Simulation summary

Formula & Space group & Case & lab value & Theory & Remark & Result \\
\hline
orthorhombic barium titanium oxide Ba4Ti3O10 & Fmm2, orthorhombic & carbon on the oxygen site (CO), Wyckoff position 8d at (0.24, 0, 0.27) & - & r²SCAN with HSE06 band edges & further charges may be stable & zero-phonon energy for hole capture at a centre of charge 0 2.37 eV; Franck–Condon shift for hole capture at charge 0 1.52 eV; mean phonon energy ħω for hole capture at q = 0 32 meV; Huang–Rhys factor S (lower bound, hole capture, q = 0) 47.8 \\
orthorhombic yttrium gallium telluride Y7Ga2Te2 & Imm2, orthorhombic & - & - & DFT (r2SCAN) & - & average Bader volume of Y 21.2 Å^3; average Bader volume of Ga 38.1 Å^3; average Bader volume of Te 41.6 Å^3 \\
Tb2O2S & P-3m1 & - & - & DFT (r2SCAN) & - & Vzz(O) -1.54 ×10²¹ V/m²; EFG asymmetry (O) 0.00; abs(CQ) for O 0.956 MHz; highest pure quadrupole resonance frequency of oxygen 0.287 MHz; Vzz(S) 1.54 ×10²¹ V/m²; EFG asymmetry (S) 0.00 \\
hcp cobalt & - & uniaxial strain ε = -1.6% along [1-100] & unstrained Co (P63/mmc): saturation moment per atom = 1.72 μB (extrapolated to 0 K) & PBEsol+SOC & - & total magnetic moment per atom 1.5 μ_B/atom \\
monoclinic chromium americium oxide CrAmO6 & C2, monoclinic & - & - & r²SCAN+rVV10 & - & electron effective mass m* 4.60 m_0 \\
Cu2ZrTeSeS & C2/m & - & - & DFT (r2SCAN) & - & Vzz(Zr) 4.44 ×10²¹ V/m²; EFG asymmetry (Zr) 0.43; abs(CQ) for Zr 18.9 MHz; highest pure quadrupole resonance frequency of zirconium 5.49 MHz; Vzz(Te) -12.1 ×10²¹ V/m²; EFG asymmetry (Te) 0.34 \\
La4CuO7 & C2/m & -1.6% uniaxial strain along [100] & - & PBEsol+DMFT & - & largest screened d-shell local moment in the paramagnetic phase 0.095 Bohr magnetons; maximum short-time (τ = 0) d-shell moment 0.741 Bohr magnetons; ratio of the quasiparticle effective mass to the band mass 1.386 \\
K4Zn2SnSi & Amm2 & - & - & DFT (r2SCAN) & - & Vzz(Zn) -13.8 ×10²¹ V/m²; EFG asymmetry (Zn) 0.25; abs(CQ) for Zn 40.7 MHz; highest pure quadrupole resonance frequency of zinc 12.1 MHz; Vzz(Sn) -1.62 ×10²¹ V/m²; EFG asymmetry (Sn) 0.32 \\
Bi2Si3O9 & P63/m & - & - & DFT (r2SCAN) & - & r.m.s. amplitude of thermal vibration of Bi along the c-axis at T = 298 K 0.077 Å; rms displacement of Bi perpendicular to c at 298 K 0.083 Å; r.m.s. amplitude of thermal vibration of Si along the c-axis at T = 298 K 0.080 Å; rms displacement of Si perpendicular to c at 298 K 0.067 Å; r.m.s. amplitude of thermal vibration of O along the c-axis at T = 298 K 0.113 Å; rms displacement of O perpendicular to c at 298 K 0.096 Å \\
diamond cubic silicon & Fd-3m, cubic & aluminum–platinum complex (AlSi–PtSi) & - & DFT (r2SCAN) & - & transition level ε(1+/0) measured from the VBM 0.21 eV; acceptor ionization energy (0/1-) 0.52 eV \\
monoclinic Cu2CdSnSeTe3 & Cm, monoclinic & - & - & MACE-MPA-0 (machine-learned potential) & - & lowest Γ-point phonon frequency excluding acoustic modes (imaginary reported as negative) 44.16 1/cm \\
trigonal cadmium mercury zinc selenide CdHgZn4Se6 & P3m1, trigonal & - & - & DFT (r2SCAN) & - & hole effective mass mh* harmonically averaged over directions 0.317 m_0 \\
triclinic calcium lanthanum chromium oxide CaLa2CrO6 & P-1, triclinic & - & - & hybrid DFT (HSE06) & - & theoretical Eg^dir 2.59 eV \\
SbAsSe3 & P21/m & electrons & - & HSE06 + SOC & - & thermoelectric power at 300 K and a carrier density of 1e+18 cm⁻³ -349 μV/K; thermoelectric power at 300 K and a carrier density of 1e+19 cm⁻³ -167 μV/K; thermoelectric power at 300 K and a carrier density of 1e+20 cm⁻³ -93 μV/K; thermoelectric power at 300 K and a carrier density of 1e+21 cm⁻³ -54 μV/K \\
monoclinic KYGeSe3 & P21/m, monoclinic & - & - & r²SCAN+rVV10 & - & volume 29 Å3/atom \\
rhombohedral HfNb(PO4)3 & R3c, rhombohedral & - & - & DFT (r2SCAN) & - & E_form -2.8 eV per atom \\
hexagonal La-Mg-Pd-In compound La3Mg3Pd2In & P-62m, hexagonal & - & - & DFT (r2SCAN) & - & unscreened Drude plasma frequency ħω_p 3.15 eV; minimum Drude plasma frequency over polarization directions 2.28 eV; lowest bulk plasmon energy 11.52 eV; plasmonic figure of merit −ε′/ε″ at 633 nm 0.32; percentage of solar radiation absorbed by an opaque slab 38 %; visible light transmittance of a 10 nm film 28 % \\
rhombohedral HgZn4Se3Te2 & R3m, rhombohedral & - & - & PET-MAD-S 1.6 (machine-learned potential) & - & bulk modulus B0 51 GPa \\
orthorhombic Mg-Hf-In compound MgHf2In3 & Cmmm, orthorhombic & - & - & DFT (r2SCAN) & - & ε2^inter(3 eV) 18; ε2^inter(5 eV) 8.7 \\
rhombohedral barium plumbate & R-3, rhombohedral & - & BaPbO3 (C2/m): volume = 15.47 Å³/atom (diffraction) & HISS+SOC & - & volume 17 Å3/atom \\
orthorhombic Ti-Nb-Rh-Ga compound TiNbRh6Ga4 & Cmmm, orthorhombic & - & - & hybrid DFT (HSE06) & - & theoretical band gap 0.0 eV \\
MgCd2Te3 & Cmc21 & -2.25% uniaxial strain along [001] & - & DSH & - & theoretical band gap 2.6 eV \\
C10H12N2 & Cc & - & - & evGW@r²SCAN & - & theoretical band gap 5.7 eV \\
hexagonal potassium platinum telluride K2PtTe & P63/mmc, hexagonal & - & - & r²SCAN+rVV10 & - & shear modulus μ 16 GPa; Young's modulus 42 GPa \\